Computed values

Q: What does r²SCANh give for thortveitite-type manganese pyrophosphate?
A: The unit cell dimension a is 6.620 Å, the cell length b is 8.557 Å, the cell parameter along the c axis is 4.544 Å and the lattice angle β is 102.72 degrees.
Measurements on it find a = 6.62, b = 8.578, c = 4.538 Å (powder, 296 K, X-ray diffraction, on the paper's own axes).

Q: What does DFT (r2SCAN) give for LiS3TeTl (Cmcm)?
A: The plasma frequency is 2.27 eV, the RMS Fermi velocity is 7.49 ×10⁵ m/s, the ρ·λ is 80.3 ×10⁻¹⁶ Ω m², the smallest principal plasma frequency is 0.45 eV, the ħω_p (max) is 3.77 eV and the resistivity–mean free path product along the best axis is 31.3 ×10⁻¹⁶ Ω m².